{"compound": "CsAgCl2", "space_group": "P3121", "method": "DFT-HSE06", "calculated VBM–CBM gap [eV]": 3.88, "measured": "CsAgCl2 (Cmcm): optical gap 4.38 eV (powder, indirect, microcrystals grown with NaCl additive (Na/Ag = 0.5), Tauc plot)"}
{"compound": "gallium phosphide", "method": "PET-OMAD-S (machine-learned potential)", "bulk modulus B0 [GPa]": 79, "measured": "bulk modulus 88.3 GPa"}
{"compound": "high-temperature clinoenstatite (magnesium metasilicate)", "space_group": "C2/c, no. 15", "method": "DFT-r2SCAN", "enthalpy of formation [eV atom⁻¹]": -3.06, "measured": "MgSiO3 (α1): formation enthalpy -1548.9 kJ/mol, or -3.2107 eV/atom (298 K)"}
{"compound": "BaTeO3", "space_group": "R3m", "method": "r2SCAN+rVV10", "net magnetization [μB/atom]": 0.00}
{"compound": "nickel tetrafluoride", "space_group": "Cmce, no. 64", "system": "without spin polarization", "method": "DFT-r2SCAN", "theoretical density [g/cc]": 4.06, "cohesive energy per atom [eV atom⁻¹]": 3.15, "DOS at the Fermi level [per eV per atom]": 0.58}
{"compound": "BiSn₂Te₂", "space_group": "R3m, no. 160", "system": "compare: mixture", "method": "DFT-PBE", "V_atom (PBE) [Å^3/atom]": 32.45, "ΔEf (PBE) [eV atom⁻¹]": -0.081}
{"compound": "B1 sodium hydride", "method": "DFT-PBE", "remark": "without LO-TO splitting", "highest Γ-point phonon frequency [cm^-1]": 494, "measured": "highest zone-centre phonon 500.3 cm⁻¹ (powder, zone-centre TO phonon)"}
{"compound": "AsBa₂C₆", "space_group": "P3̄m1, no. 164", "system": "compare: mixture", "method": "BEEF-vdW", "formation energy calculated with the BEEF-vdW functional [eV atom⁻¹]": -0.353, "Bayesian error estimate for the energy of formation (BEEF-vdW) [eV atom⁻¹]": 0.072, "ensemble spread of the energy of decomposition into competing phases [meV/atom]": 14, "fraction of the ensemble in which it is lower in energy than the mixture of competing phases [%]": 43}
{"compound": "BaMoO₃", "space_group": "P4/mbm, no. 127", "method": "r2SCAN+U", "cell volume per atom [Å^3/atom]": 13.6}
{"compound": "C₂I₇Y₆", "space_group": "C2/m, no. 12", "method": "r2SCAN+rVV10, from the Fermi surface", "mean plasma frequency [eV]": 1.39}
{"compound": "CuInLu", "space_group": "P6̄2m, no. 189", "method": "DFT-r2SCAN", "net magnetization [μB/atom]": 0.00}
{"compound": "lithium hydrogen selenide", "space_group": "Ama2, no. 40", "method": "r2SCAN+rVV10", "theoretical density [g/cc]": 2.69, "decomposition energy (negative if stable) [meV/atom]": -13, "cohesive energy per atom [eV atom⁻¹]": 2.95}
{"compound": "UAl2", "space_group": "P63/mmc", "method": "DFT-r2SCAN", "calculated VBM–CBM gap [eV]": 0.00, "measured": "UAl2 (Fd-3m): band gap 0 eV (a metal, no gap)"}
{"compound": "Li₅P₃Zn₂", "space_group": "P3m1, no. 156", "method": "DFT-r2SCAN", "Fröhlich coupling constant for electrons": 0.63, "Eb of the large electron polaron [meV]": 27.5, "Fröhlich αh": 0.77, "Fröhlich polaron binding energy for holes [meV]": 34.2, "⟨ħω_LO⟩ [meV]": 44, "high-frequency dielectric constant ε∞ used in the polaron model": 8.34}
{"compound": "δ-gallium selenide", "space_group": "P6₃mc, no. 186", "system": "two-dimensional crystal, 1-layer slab", "method": "DFT (LDA)", "remark": "doubtful: it includes the strain energy of another functional's geometry", "enthalpy of formation [eV atom⁻¹]": -0.50}
{"compound": "CaF₆RbY", "space_group": "F4̄3m, no. 216", "method": "DFT-HSE06", "calculated VBM–CBM gap [eV]": 8.99}
{"compound": "Cs2HgO2", "space_group": "I4/mmm", "method": "PET-OMAD-S (machine-learned potential)", "remark": "without LO-TO splitting", "highest Γ-point phonon frequency [cm^-1]": 605}
{"compound": "L1₂-ordered AgPt₃", "method": "DFT-r2SCAN", "lowest ω_opt(Γ) (< 0 if imaginary) [cm^-1]": 120.0, "e-ph coupling constant": 0.407, "mean free path of electrons at room temperature [nm]": 11.32}
{"compound": "CrNa₂S₂", "space_group": "Cmc2₁, no. 36", "method": "DFT-r2SCAN", "maximum atomic magnetic moment μ_max [μ_B]": 3.33, "saturation magnetization [T]": 0.00, "ferromagnetic stabilization energy relative to the lowest competing magnetic order [meV per magnetic atom]": -9}
{"compound": "AsB₂Sb", "space_group": "R3m, no. 160", "system": "[0001] axis strained uniaxially by +1.5%", "method": "HSE06@PBE", "calculated VBM–CBM gap [eV]": 1.20}
{"compound": "Ce₂N₂Te", "space_group": "I4/mmm, no. 139", "system": "U: 5, valence: 4", "method": "r2SCAN+U, with Ce⁴⁺ and U = 5 eV", "energy gap Eg including the 4f states at the r2SCAN+U level [eV]": 0.98}
{"compound": "GeLaNaSe₄", "space_group": "Ama2, no. 40", "method": "DFT-r2SCAN", "enthalpy of formation [eV atom⁻¹]": -1.32}
{"compound": "half-Heusler NiSiTi", "method": "DFT-HSE06", "calculated VBM–CBM gap [eV]": 1.09}
{"compound": "defect chalcopyrite zinc thiogallate", "space_group": "I4̄, no. 82", "method": "r2SCAN+rVV10", "cell volume per atom [Å^3/atom]": 20.6}
{"compound": "Na2CdSnO4", "space_group": "P2/m", "method": "DFT-r2SCAN", "clamped-ion permittivity ε∞ computed with the r2SCAN functional": 3.61}
{"compound": "BeF2", "space_group": "P6222", "method": "DFT-r2SCAN", "total-energy difference E − E_P3121 [meV/atom]": 8.39}
{"compound": "K₂SbTe₃", "space_group": "P4/nmm, no. 129", "method": "r2SCAN+rVV10", "minimum plasma frequency over all directions [eV]": 0.16, "largest principal plasma frequency [eV]": 8.33, "rms Fermi velocity [10⁵ m/s]": 14.32, "electron mean free path–resistivity product λρ_0 [10⁻¹⁶ Ω m²]": 16.9, "ρλ along the best axis [10⁻¹⁶ Ω m²]": 11.3, "charge-current spin polarization Pj (majority spin positive) [%]": 0.0}
{"compound": "LiSrCuI4", "space_group": "Pnma", "method": "r2SCAN+rVV10", "bulk modulus B0 [GPa]": 23}
{"compound": "thallium", "space_group": "P6₃/mmc, no. 194", "system": "at a pressure of 1 GPa", "method": "DFT-PBEsol", "lowest ω_opt(Γ) (< 0 if imaginary) [cm^-1]": 33.92}
{"compound": "CsCu₃S₂", "space_group": "P3̄m1, no. 164", "method": "DFT-HSE06", "enthalpy of formation [eV atom⁻¹]": -0.69}
{"compound": "B2NP", "space_group": "P-4m2", "system": "+4.5% uniaxial strain along [001]", "method": "GFN1-xTB (tight binding)", "cell volume per atom [Å^3/atom]": 9.1}
{"compound": "AsLaTe", "space_group": "I4/mmm, no. 139", "method": "DFT-PBE", "theoretical density [g/cc]": 6.63, "decomposition energy (negative if stable) [meV/atom]": 72, "cohesive energy per atom [eV atom⁻¹]": 4.44, "DOS at the Fermi level [per eV per atom]": 0.37}